[Stillinger-Weber (force field)] Cd2HgS2Te (space group I-4m2): lowest zone-centre optic mode frequency (negative when imaginary) = 70.19 1/cm
[MACE-MPA-0 (machine-learned potential)] Ti₂V₃ (space group Fmmm, no. 69): lowest zone-centre optic mode frequency (negative when imaginary) = -49.85 1/cm
[PBEsol] HfNbC (space group Pmn2₁, no. 31): lowest zone-centre optic mode frequency (negative when imaginary) = 28.28 1/cm, λ_e-ph = 0.349, mean free path of electrons at room temperature = 6.275 nm
[HISS] Nb₃Au (space group Pm3̄n, no. 223), +3% (111) biaxial strain, out-of-plane dimension fixed: lowest zone-centre optic mode frequency (negative when imaginary) = 65.49 1/cm
[r2SCAN] MoSi₅Ge₆ (space group P3m1, no. 156): lowest zone-centre optic mode frequency (negative when imaginary) = 30.64 1/cm
[r2SCAN] NaTi2BiO6 (space group R3): lowest zone-centre optic mode frequency (negative when imaginary) = 93.10 1/cm, ⟨ε_∞⟩ = 5.918, isotropically averaged refractive index n(λ → ∞) = 2.433, n_e − n_o = -0.217 [measured: Na0.5Bi0.5TiO3 (alloy, R3c): refractive index = 2.346 (film, at 2066 nm, ellipsometry)]
[PBEsol] Mg3Zn2S3Se2 (space group R3m): lowest zone-centre optic mode frequency (negative when imaginary) = 32.18 1/cm, ⟨ε_∞⟩ = 5.271, isotropically averaged refractive index n(λ → ∞) = 2.296, n_e − n_o = -0.081
[SOGGA] YScInGa (space group F4̄3m, no. 216): lowest zone-centre optic mode frequency (negative when imaginary) = 141.3 1/cm
[rVV10] PdO2 (space group P-3m1) (remark: doubtful: it relaxed to a cell whose proportions differ from the given one's by over 8%): lowest zone-centre optic mode frequency (negative when imaginary) = 460.1 1/cm
[SevenNet-0 (machine-learned potential)] RbK₂ReO₄ (space group I4̄, no. 82): lowest zone-centre optic mode frequency (negative when imaginary) = 67.99 1/cm
[PBEsol] ScCo3B2 (space group P6/mmm): lowest zone-centre optic mode frequency (negative when imaginary) = 163.3 1/cm
[PBEsol] Al₆WO₁₂ (space group R3̄, no. 148): lowest zone-centre optic mode frequency (negative when imaginary) = 186.0 1/cm